Calculated properties

Q: What does r2SCAN+rVV10 give for NbS$_{2}$ICl (space group Cm, monoclinic)?
A: The exfoliation energy is 12.7 meV/Å².

Q: What does r2SCAN+U+rVV10 give for MnFeO2(OH)2 (space group P1) (remark: the magnetic order is undecided)?
A: The max. atomic moment is 3.96 Bohr magnetons, the magnetisation μ$_{0M}$ is 0.00 T and the magnetic energy difference ΔE = E$_{other}$ − E$_{FM}$ (lowest-energy other order) is -99 meV per magnetic atom.

Task: estimate the r²SCAN result for SrBiO2Cl (space group Cmcm).
Answer: calculated smallest direct gap 3.99 eV
As measured, it has a band gap of 3.5 eV (powder).

Task: estimate the r2SCAN+rVV10 result for SrTeS2 (space group P-421m).
Answer: heat of formation -1.19 eV atom⁻¹